First-principles data

HSE06 run on As2Te3 in P21/c finished: calculated smallest direct gap = 1.37 eV [lab value: band gap 1.0 eV]
HSE06 with spin–orbit coupling run on CuMgInTe3 in Cm, n-type carriers finished: S (600 K, doping 1e+18 cm⁻³) = -402 μV K⁻¹, S (600 K, doping 1e+19 cm⁻³) = -234 μV K⁻¹, S (600 K, doping 1e+20 cm⁻³) = -127 μV K⁻¹
r2SCAN run on ScInS2 in R-3m, (0001) surface, ending in half a plane of In over S, from the bulk band edges finished: surface ionization potential (IP) = 4.16 eV
HSEsol run on CdZn3Se4 in P-43m finished: calculated band-gap energy = 2.04 eV [lab value: CdZn3Se4 (alloy, F-43m): band gap 2.46 eV (film, 15 K, photoluminescence)]
r2SCAN run on MgGe2O5 in P-1, at T = 300 K finished: lattice thermal conductivity along the a axis = 8.7 W m⁻¹ K⁻¹, κL,b = 8.9 W m⁻¹ K⁻¹, κ_lat (c axis) = 7.8 W m⁻¹ K⁻¹
r2SCAN+U run on K4CaPu3O8 in R-3m finished: Pu–O nearest-neighbor distance = 2.33 Å, Ca–O nearest-neighbor distance = 2.43 Å, K–O nearest-neighbor distance = 2.76 Å
r2SCAN run on Y2PdZn7 in P-4m2 finished: electron occupation of the 4d subshell per yttrium atom = 2.6, barycentre of the filled part of the Y 4d band referenced to the Fermi energy = -2.00 eV, electron occupation of the 4d subshell per palladium atom = 9.5, barycentre of the filled part of the Pd 4d band referenced to the Fermi energy = -3.11 eV, electron occupation of the 3d subshell per zinc atom = 10, barycentre of the filled part of the Zn 3d band referenced to the Fermi energy = -7.45 eV
HSEsol run on RbSnCl3(100) slab in P2_1/m, 22.0 Å slab finished: calculated band-gap energy = 3.98 eV
r2SCAN+rVV10 with HSE06 band edges run on monoclinic Ga2O3(100) covered by orthorhombic SrZrO3(010) finished: valence band offset ΔEv (positive if lower in Ga2O3) = -0.06 eV, conduction band offset ΔEc (positive if lower in Ga2O3) = 1.08 eV
r2SCAN run on YMn3Si2 in C2/m finished: avg. Bader vol. (Y) = 15.7 Å3, avg. Bader vol. (Mn) = 13.4 Å3, avg. Bader vol. (Si) = 20.9 Å3
r2SCAN+rVV10 run on C12H12Ho2N2O16 in P-1 finished: hole mass along an axis tilted 20° from [1−10] = 4.8 m₀, hole effective mass at 24 degrees from the crystallographic a direction = 6.6 m₀, mh* (10° from c*) = 20 m₀
HSE06 run on AgCuGa2Te2Se2 in C2 finished: calculated band-gap energy = 1.19 eV
G₀W₀@r2SCAN+U with spin-orbit coupling run on ZnVO3 in C2/c, start: r²SCAN+U finished: conduction-band-edge exchange splitting ΔEex (G₀W₀/r²SCAN+U, with SOC) = 0.59 eV
HSE06 run on PtGeO4 in P2/m finished: calculated band-gap energy = 1.41 eV
r2SCAN run on YPdAu2 in Fmmm finished: R(450 nm) = 47 %, R(550 nm) = 45 %, R(633 nm) = 57 %, R(650 nm) = 58 %
r2SCAN run on ZnS in Pbam finished: mean atomic volume = 20.0 Å³/atom [lab value: ZnS (4-layer polytype, P63mc): volume 19.81 Å³/atom (diffraction)]